Simulation summary

When GdRu2 (P63/mmc) is measured, the formation enthalpy is -65.1 kJ/mol, or -0.2249 eV/atom (powder, direct synthesis calorimetry). At the DFT-PBEsol level, GdRu2 in P63/mmc shows a formation energy of -0.23 eV per atom. At the DFT-r2SCAN level, Sc3Ga5O12 in Ia-3d shows an energy above hull of 51 meV/atom, a cohesive energy of 5.72 eV/atom and a density of 5.26 g/cm³. At the DFT-r2SCAN level, BaV2SiO8 in P-3 (for T = 600 K) shows a lattice thermal conductivity within one 100 nm grain (a) of 2.1 W/(m K), a lattice thermal conductivity within one 100 nm grain (b) of 2.1 W/(m K) and a lattice thermal conductivity within one 100 nm grain (c) of 1.0 W/(m K). At the r²SCAN+rVV10 level, CrSbS3 in Pnma shows a rms displacement along one axis at 298 K (Cr) of 0.081 Å, a rms displacement along one axis at 298 K (Sb) of 0.112 Å and a rms displacement along one axis at 298 K (S) of 0.091 Å.